C15 ZrV2: calculated and measured properties

Lattice constant a: calculated: PBE0 7.535 Å; vdW-DF2 7.475 Å; GGA-PBEsol 7.257 Å; PBE+D3 7.243 Å; vdW-DF-cx 7.266 Å; BLYP 7.426 Å; r²SCAN+rVV10 7.391 Å; DFT-LDA 7.179 Å; RPBE 7.412 Å; r²SCAN 7.336 Å; BEEF-vdW 7.365 Å; r²SCAN+D3 7.356 Å; GGA-PBE 7.353 Å; rev-vdW-DF2 7.299 Å | lab: 7.45 Å; 7.44 Å (hydrogen-free compound)
Bulk modulus: calculated: PET-MAD-S 1.6 (machine-learned potential) 106.8 GPa; GGA-PBE 139.5 GPa; SevenNet-0 (machine-learned potential) 138.1 GPa; GGA-PBEsol 151.2 GPa; vdW-DF2 129.2 GPa | lab: 135.1 GPa (resonant ultrasound spectroscopy)
Density: calculated: GGA-PBE 6.443 g/cm³; GGA-PBEsol 6.717 g/cm³; r²SCAN 6.28 g/cm³ | lab: 6.4 g/cm³
Debye temperature: calculated: GGA-PBEsol 191.5 K; rev-vdW-DF2 180 K; r²SCAN 310 K; BLYP 148 K; GGA-PBE 149 K; vdW-DF3-opt2 184 K; revPBE+D3 227 K; vdW-DF2 147 K; SevenNet-0 (machine-learned potential) 79.98 K; PET-MAD-S 1.6 (machine-learned potential) 283.9 K; revTPSS 174 K; rVV10 156 K; DFT-LDA 218 K; BEEF-vdW 151 K | lab: 229.5 K (polycrystal, 295 K, from elastic constants, resonant ultrasound spectroscopy)
Volume: calculated: HSE 16.12 Å³/atom; PBE0 17.82 Å³/atom; GGA-PBE 16.56 Å³/atom; PET-OMat-S (machine-learned potential) 16.53 Å³/atom; BEEF-vdW 16.64 Å³/atom; GGA-PBEsol 15.91 Å³/atom; B3LYP 18 Å³/atom; r²SCAN+SOC 16.4 Å³/atom; r²SCAN 16.45 Å³/atom; RPBE 16.97 Å³/atom; AM05 16.04 Å³/atom; DFT-LDA 15.44 Å³/atom; SevenNet-0 (machine-learned potential) 16.61 Å³/atom; PET-MAD-S 1.6 (machine-learned potential) 16.73 Å³/atom | lab: 17.15 Å³/atom (diffraction); 17.01 Å³/atom (diffraction); 17.23 Å³/atom (diffraction); 17.09 Å³/atom (diffraction)
Young's modulus: calculated: SevenNet-0 (machine-learned potential) 6.89 GPa; GGA-PBEsol 39.37 GPa; vdW-DF2 24.47 GPa; GGA-PBE 24 GPa; PET-MAD-S 1.6 (machine-learned potential) 81.99 GPa | lab: 54.5 GPa (resonant ultrasound spectroscopy)
Band gap: calculated: rVV10 0.00 eV; GGA-PBE 0.00 eV; WC 0.00 eV; vdW-DF 0.00 eV; r²SCAN+rVV10 0.00 eV; r²SCAN 0.00 eV; revPBE 0.00 eV; revTPSS 0.00 eV; GGA-PBEsol 0.00 eV; PW91 0.00 eV; SCAN 0.00 eV; DFT-LDA 0.00 eV; optB86b-vdW 0.00 eV; HSE 0.00 eV | lab: 0 eV (a metal, no gap)